Calculated properties

| crystal | symmetry | system | measured | functional | remark | result |
|---|---|---|---|---|---|---|
| GaAuY₄O | Cmcm | - | - | r²SCAN | - | energy above the convex hull 62 meV atom⁻¹; E_coh per atom 5.05 eV atom⁻¹; D(E_F) 0.12 per eV per atom; bare electronic specific heat coefficient γ 1.96 mJ/(mol K²); calculated density 6.64 g/cc; ΔE_f with SOC -1.406 eV atom⁻¹ |
| MnZnCu₂S₄ | I4̄2m | - | - | r²SCAN | - | heat capacity at 50 K and constant volume 52.0 J/(mol K); heat capacity at 100 K and constant volume 107.2 J/(mol K); heat capacity at 200 K and constant volume 163.2 J/(mol K); heat capacity at 298 K and constant volume 181.6 J/(mol K); heat capacity at 600 K and constant volume 194.4 J/(mol K); heat capacity at 1000 K and constant volume 197.6 J/(mol K) |
| Ga₂Zn₃Ca | C2/m | - | - | r²SCAN | - | energy above the convex hull 68 meV atom⁻¹; E_coh per atom 2.32 eV atom⁻¹; D(E_F) 0.28 per eV per atom; bare electronic specific heat coefficient γ 3.90 mJ/(mol K²); calculated density 5.65 g/cc |
| ScNiZnO₄ | C2/c | - | - | r2SCAN+U | - | heat capacity at 50 K and constant volume 14.0 J/(mol K); heat capacity at 100 K and constant volume 46.9 J/(mol K); heat capacity at 200 K and constant volume 102.9 J/(mol K); heat capacity at 298 K and constant volume 133.0 J/(mol K); heat capacity at 600 K and constant volume 162.4 J/(mol K); heat capacity at 1000 K and constant volume 170.1 J/(mol K) |
| TaMoMnGe | F-43m | - | - | PBEsol+DMFT | - | electronic specific-heat coefficient γ 25.308 mJ/(mol K²) |
| Al₄Sc₂Sr₆O₁₅ | C2 | - | - | r²SCAN | - | heat capacity at 50 K and constant volume 92 J/(mol K); heat capacity at 100 K and constant volume 240 J/(mol K); heat capacity at 200 K and constant volume 421 J/(mol K); heat capacity at 298 K and constant volume 516 J/(mol K); heat capacity at 600 K and constant volume 621 J/(mol K); heat capacity at 1000 K and constant volume 653 J/(mol K) |
| Al₆CrLi | P4/mmm | - | - | r²SCAN | - | energy above the convex hull 10 meV atom⁻¹; E_coh per atom 3.47 eV atom⁻¹; D(E_F) 0.22 per eV per atom; bare electronic specific heat coefficient γ 4.16 mJ/(mol K²); calculated density 3.01 g/cc |
| a-Ti₆₉N₃₁ | - | - | - | r²SCAN | a learned potential made the glass; some cells are partly ordered | total DOS at the Fermi level 0.71 per eV per atom; bare electronic specific heat coefficient 2.0 ×10⁻⁴ k_B/K per atom |
| Y₂Te₅O₁₃ | P1̄ | - | - | r2SCAN+rVV10 | - | lattice vibrational entropy at 50 K 44 J/(mol K); lattice vibrational entropy at 100 K 136 J/(mol K); lattice vibrational entropy at 200 K 314 J/(mol K); lattice vibrational entropy at 298 K 458 J/(mol K); lattice vibrational entropy at 600 K 760 J/(mol K); lattice vibrational entropy at 1000 K 1004 J/(mol K) |
| α-magnesium sulfate (MgSO4) | - | - | linear thermal expansion coefficient = 12.5 10⁻⁶/K (300 K, neutron powder diffraction); MgSO4 (orthorhombic): standard entropy = 91.6 J/(mol K) (298 K); MgSO4 (phase not stated): heat capacity = 96.5 J/(mol K) (298 K) | PET-OMAD-S (machine-learned potential) | - | lowest zone-center optical phonon frequency (negative if imaginary) 150.0 1/cm; linear CTE α_avg (300 K) 13.52 ppm/K; heat-capacity-weighted average of the mode Grüneisen parameters at 300 K 1.090; heat capacity at constant pressure (300 K) 97.86 J/(mol K); S_298.15 90.36 J/(mol K) |
| MoTa₂Ti | Immm | - | - | PBEsol+DMFT | - | electronic specific-heat coefficient γ 10.900 mJ/(mol K²) |
| NiIr2Zn8 | Immm | - | - | r²SCAN | - | energy above the convex hull 66 meV atom⁻¹; E_coh per atom 2.98 eV atom⁻¹; D(E_F) 0.29 per eV per atom; bare electronic specific heat coefficient γ 7.5 mJ/(mol K²); calculated density 10.54 g/cc; ΔE_f with SOC -0.186 eV atom⁻¹ |
| AgPt₄La | F4̄3m | - | - | r²SCAN | - | energy above the convex hull 0.0 meV atom⁻¹; E_coh per atom 5.71 eV atom⁻¹; D(E_F) 0.87 per eV per atom; bare electronic specific heat coefficient γ 12.36 mJ/(mol K²); calculated density 15.32 g/cc; ΔE_f with SOC -0.764 eV atom⁻¹ |
| WC-type ruthenium monoboride (RuB) | - | - | - | PBEsol+DMFT | - | electronic specific-heat coefficient γ 1.370 mJ/(mol K²) |
| bismuth pentafluoride (BiF5) | I4/m | - | - | r2SCAN+rVV10 | - | heat capacity at 50 K and constant volume 38.4 J/(mol K); heat capacity at 100 K and constant volume 75.6 J/(mol K); heat capacity at 200 K and constant volume 109.8 J/(mol K); heat capacity at 298 K and constant volume 126.0 J/(mol K); heat capacity at 600 K and constant volume 142.2 J/(mol K); heat capacity at 1000 K and constant volume 147.0 J/(mol K) |
| Ga₂IrRh₄Cr | P4/mmm | - | - | r²SCAN | - | energy above the convex hull 70 meV atom⁻¹; E_coh per atom 5.15 eV atom⁻¹; D(E_F) 0.52 per eV per atom; bare electronic specific heat coefficient γ 9.76 mJ/(mol K²); calculated density 12.07 g/cc; ΔE_f with SOC -0.395 eV atom⁻¹ |
| SnCuPd₂ | P4/mmm | - | SnCuPd2 (cabriite, Pmmm): density = 10.7 g/cm³ (calculated from measured cell, X-ray) | r²SCAN | - | energy above the convex hull 44 meV atom⁻¹; E_coh per atom 4.19 eV atom⁻¹; D(E_F) 0.36 per eV per atom; bare electronic specific heat coefficient γ 3.44 mJ/(mol K²); calculated density 10.68 g/cc; ΔE_f with SOC -0.348 eV atom⁻¹ |
| antimony sulfobromide (SbSBr) | Pnma | - | - | r2SCAN+rVV10 | - | lattice vibrational entropy at 50 K 22.5 J/(mol K); lattice vibrational entropy at 100 K 51.6 J/(mol K); lattice vibrational entropy at 200 K 93.0 J/(mol K); lattice vibrational entropy at 298 K 120.6 J/(mol K); lattice vibrational entropy at 600 K 171.3 J/(mol K); lattice vibrational entropy at 1000 K 209.4 J/(mol K) |
| Nb₂VCN₂ | I4/mmm | - | - | PBEsol+DMFT | - | electronic specific-heat coefficient γ 9.060 mJ/(mol K²) |
| NiHf₂As | P2₁/m | - | - | PBEsol+DMFT | - | electronic specific-heat coefficient γ 6.556 mJ/(mol K²) |
| Ag₄Pd₅ | I4/m | - | - | PBEsol+DMFT | - | electronic specific-heat coefficient γ 11.898 mJ/(mol K²) |
| Fe2IrAl | F-43m | - | - | r²SCAN | - | energy above the convex hull 93 meV atom⁻¹; E_coh per atom 5.44 eV atom⁻¹; D(E_F) 0.68 per eV per atom; bare electronic specific heat coefficient γ 6.44 mJ/(mol K²); calculated density 10.73 g/cc; ΔE_f with SOC -0.420 eV atom⁻¹ |
| LaNiRhP2 | P4/nmm | - | - | r²SCAN | - | energy above the convex hull 30 meV atom⁻¹; E_coh per atom 5.29 eV atom⁻¹; D(E_F) 0.47 per eV per atom; bare electronic specific heat coefficient γ 5.55 mJ/(mol K²); calculated density 7.34 g/cc |
| NbPt4 | I4/m | - | - | PBEsol+DMFT | - | electronic specific-heat coefficient γ 13.240 mJ/(mol K²) |
| CuCo₂Ge | I4/mmm | - | - | r²SCAN | - | energy above the convex hull 113 meV atom⁻¹; E_coh per atom 4.25 eV atom⁻¹; D(E_F) 0.67 per eV per atom; bare electronic specific heat coefficient γ 6.32 mJ/(mol K²); calculated density 9.28 g/cc |
| CuZr₂GeSi₃ | Cmcm | - | - | r²SCAN | - | energy above the convex hull 14 meV atom⁻¹; E_coh per atom 5.32 eV atom⁻¹; D(E_F) 0.27 per eV per atom; bare electronic specific heat coefficient γ 4.41 mJ/(mol K²); calculated density 5.86 g/cc |
| VScSb | - | (001) slab, slab thickness of about 13 Å, indexed in the ordered cell, Sc atoms nearest the surface replaced with Zr | - | PBEsol+DMFT | - | electronic specific-heat coefficient γ 10.059 mJ/(mol K²) |
| AgCs₆O₂ | C2/m | - | - | r2SCAN+rVV10 | - | energy above the convex hull 90 meV atom⁻¹; E_coh per atom 2.23 eV atom⁻¹; D(E_F) 0.42 per eV per atom; bare electronic specific heat coefficient γ 9.00 mJ/(mol K²); calculated density 3.79 g/cc |
| Zn4MnSe5 | R3m | - | - | r²SCAN | - | lattice vibrational entropy at 50 K 50 J/(mol K); lattice vibrational entropy at 100 K 136 J/(mol K); lattice vibrational entropy at 200 K 274 J/(mol K); lattice vibrational entropy at 298 K 365 J/(mol K); lattice vibrational entropy at 600 K 535 J/(mol K); lattice vibrational entropy at 1000 K 661 J/(mol K) |
| Y6CO3N2 | C2/m | - | - | r²SCAN | - | energy above the convex hull 3 meV atom⁻¹; E_coh per atom 6.61 eV atom⁻¹; D(E_F) 0.19 per eV per atom; bare electronic specific heat coefficient γ 5.4 mJ/(mol K²); calculated density 5.92 g/cc |
| Rh₃YGe₂ | Imma | - | - | r²SCAN | - | energy above the convex hull 0.0 meV atom⁻¹; E_coh per atom 5.58 eV atom⁻¹; D(E_F) 0.15 per eV per atom; bare electronic specific heat coefficient γ 2.10 mJ/(mol K²); calculated density 9.00 g/cc |
| SnGa₂Co₂ | P3̄m1 | - | - | PBEsol+DMFT | - | electronic specific-heat coefficient γ 11.360 mJ/(mol K²) |